{"formula": "Ca2CuIrO6", "sg": "P21/c, no. 14", "xc": "r²SCAN", "formation enthalpy [eV per atom]": -1.83}
{"formula": "hexagonal FeGe", "sg": "P6/mmm", "case": "+3% uniaxial strain along [0001]", "xc": "r²SCAN-L", "magnetic moment [μ_B/atom]": 0.97, "lab value": "unstrained FeGe (cubic B20, P213): saturation moment per atom = 0.5 μB"}
{"formula": "Eu2CrO3", "sg": "Immm, no. 71", "xc": "r²SCAN+U", "mean net atomic charge of Eu from Bader analysis [e]": 1.59, "mean net atomic charge of Cr from Bader analysis [e]": 1.07, "mean net atomic charge of O from Bader analysis [e]": -1.41}
{"formula": "Na2CdSn", "sg": "P63/mmc", "case": "electrons", "xc": "r²SCAN with spin–orbit coupling", "remark": "The undoped crystal's own electrons and holes change the coefficient by 10 μV/K or more up to 10²⁰ per cm³ at 300 K, up to 10²⁰ at 600 K and up to 10²⁰ at 900 K, and the second set's often at heavier doping and lower temperature too. Those values, of which some even have their sign reversed, hang on the overlap, and on giving electrons and holes the same relaxation time. r2SCAN can close a real gap", "thermopower S with 1e+18 carriers/cm³ at 300 K [μV K⁻¹]": -4, "thermopower S with 1e+19 carriers/cm³ at 300 K [μV K⁻¹]": -5, "thermopower S with 1e+20 carriers/cm³ at 300 K [μV K⁻¹]": -9, "thermopower S with 1e+21 carriers/cm³ at 300 K [μV K⁻¹]": -36}
{"formula": "La3Sn2O", "sg": "Pnma, no. 62", "xc": "r²SCAN", "volume [A^3/atom]": 30.9}
{"formula": "filled skutterudite PrFe4P12", "xc": "r²SCAN", "principal EFG component Vzz at the Pr site [×10²¹ V/m²]": 0.00, "principal EFG component Vzz at the Fe site [×10²¹ V/m²]": 2.68, "EFG asymmetry (Fe)": 0.00, "principal EFG component Vzz at the P site [×10²¹ V/m²]": -5.47, "EFG asymmetry (P)": 0.70}
{"formula": "KNaNp2Br8", "sg": "P-1, no. 2", "xc": "r²SCAN+rVV10", "volume [A^3/atom]": 35.3}
{"formula": "Mn3Fe(010)", "sg": "Pmmm, no. 47", "xc": "r²SCAN", "surface energy [J m-2]": 1.84}